Calculated properties

1. MgNi4Zn5 (space group P4/mmm): r2SCAN meta-GGA distance to the convex hull 56 meV atom⁻¹, cohesion energy 2.97 eV per atom, electronic density of states at the Fermi level N(E_F) 0.41 per eV per atom, γ_band 9.7 mJ/(mol K²), ρ 7.73 g/cm³
2. tetragonal Ti2WCr3 (space group P4/mmm, no. 123): PBEsol+DMFT Sommerfeld coefficient γ 36.570 mJ/(mol K²)
3. hexagonal Sc2TiO (space group P63/mmc, no. 194): PBEsol+DMFT Sommerfeld coefficient γ 9.496 mJ/(mol K²)
4. tetragonal MnFeRhAl (space group P-4m2, no. 115): r2SCAN meta-GGA distance to the convex hull 159 meV atom⁻¹, cohesion energy 4.66 eV per atom, electronic density of states at the Fermi level N(E_F) 0.47 per eV per atom, γ_band 4.40 mJ/(mol K²), ρ 7.57 g/cm³
5. tetragonal MgGa2PbN4 (space group I-42m, no. 121): r2SCAN meta-GGA wavenumber of the lowest-lying optical phonon at the Brillouin zone centre (negative if imaginary) 139.7 1/cm, directionally averaged linear coefficient of thermal expansion (CTE) at room temperature 4.155 ppm/°C, average Grüneisen parameter at room temperature 0.801, isobaric heat capacity at room temperature 147.68 J/(mol K), entropy (298.15 K) 147.04 J/(mol K)
6. tetragonal SrOs2P2 (space group I4/mmm, no. 139): r2SCAN meta-GGA entropy of lattice vibrations at 50 K 19.5 J/(mol K), entropy of lattice vibrations at 100 K 55.0 J/(mol K), entropy of lattice vibrations at 200 K 113.0 J/(mol K), entropy of lattice vibrations at 298 K 155.5 J/(mol K), entropy of lattice vibrations at 600 K 237.5 J/(mol K), entropy of lattice vibrations at 1000 K 300.0 J/(mol K)
7. rhombohedral MgMnO2 (space group R-3m, no. 166): a learned potential, quasi-harmonic to first order, at constant pressure, on a structure that the potential relaxed and DFT didn't heat capacity at constant pressure at 300 K by a learned potential 81.2 J/(mol K)
8. rhombohedral K2Mg(SeO3)2 (space group R-3m, no. 166): r2SCAN meta-GGA heat capacity C_v at 50 K 52 J/(mol K), heat capacity C_v at 100 K 117 J/(mol K), heat capacity C_v at 200 K 184 J/(mol K), heat capacity C_v at 298 K 217 J/(mol K), heat capacity C_v at 600 K 255 J/(mol K), heat capacity C_v at 1000 K 267 J/(mol K)
9. orthorhombic ScPdSi (space group Pnma, no. 62): PBEsol+DMFT Sommerfeld coefficient γ 3.447 mJ/(mol K²); vs experimental value: Sommerfeld coefficient 4.89 mJ/(mol K²) (from 1.9 to 6 K, from the heat capacity, on a polycrystal)
10. RhAu2Zn3 (space group P4/mmm): PBEsol+DMFT Sommerfeld coefficient γ 3.606 mJ/(mol K²)
11. rhombohedral CaLaMg17 (space group R3m, no. 160): r2SCAN meta-GGA distance to the convex hull 8 meV atom⁻¹, cohesion energy 1.91 eV per atom, electronic density of states at the Fermi level N(E_F) 0.42 per eV per atom, γ_band 19.0 mJ/(mol K²), ρ 2.08 g/cm³
12. hexagonal V4SiC3 (space group P63/mmc, no. 194): r2SCAN meta-GGA distance to the convex hull 66 meV atom⁻¹, cohesion energy 6.34 eV per atom, electronic density of states at the Fermi level N(E_F) 0.71 per eV per atom, γ_band 13.44 mJ/(mol K²), ρ 5.52 g/cm³